Computed values

| Compound | Space group | Case | Functional | Volume [Å3/atom] | expt. |
|---|---|---|---|---|---|
| In3AsSe3 | #25 | - | r2SCAN+rVV10 | 29.2 | - |
| LaGdCu4 | P6/mmm | - | r2SCAN meta-GGA | 19.5 | - |
| Ti3Pd2In3 | #189 | - | DFT (PBE) | 18.5 | - |
| rock-salt CaO | - | +3.6% (001) biaxial strain | PET-MAD-S 1.6 (machine-learned potential) | 14.6 | unstrained CaO (Fm-3m): volume 13.95 Å³/atom (298 K, diffraction) |
| B2 CsCl | - | - | r2SCAN meta-GGA | 35.5 | volume 35.04 Å³/atom (diffraction) |
| WSSe | #156 | - | rev-vdW-DF2 | 19.5 | - |
| La3MgO | Pm-3m | - | r2SCAN meta-GGA | 26.9 | - |
| RhPb2 | #70 | - | r2SCAN meta-GGA | 22.5 | RhPb2 (I4/mcm): volume 21.64 Å³/atom (diffraction) |
| Mg2SiO4 | Fd-3m | -1.6% biaxial strain in the (001) plane | PET-MAD-S 1.6 (machine-learned potential) | 9.1 | unstrained Mg2SiO4 (Fd-3m): volume 9.36 Å³/atom (diffraction) |
| PdAs | #221 | - | r2SCAN meta-GGA | 16.1 | - |
| PbGa2ZrO6 | #155 | - | MACE-MPA-0 (machine-learned potential) | 11.8 | - |
| rock-salt CdTe | #225 | - | DFT (PBEsol) | 27.1 | CdTe (F-43m): volume 34.01 Å³/atom (diffraction) |
| L10 PtZn | - | - | DFT-LDA | 13.7 | volume 14.40 Å³/atom (diffraction) |
| Ac6NiMn5O18 | #147 | - | r2SCAN+U | 12.5 | - |
| BaSi7P10 | #1 | - | r2SCAN meta-GGA | 20.7 | - |
| U3Ir4Ge4 | #71 | - | DFT (PBEsol) | 17.9 | - |